Simulation summary

According to PBEsol ΔSCF, scaled to measurement, Sr₃AlHO₄ in I4/mcm, #140 has a predicted lowest Ce³⁺ 4f → 5d excitation energy of 3.09 eV.

At the r2SCAN with HSE06 band edges level, Al on B's site in Al4B6O15 in R3 (site 9b at 0.2 0.14 0.66) (remark: further charges may be stable) shows an emission FWHM at 300 K for hole capture in charge state -2 of 1.02 eV.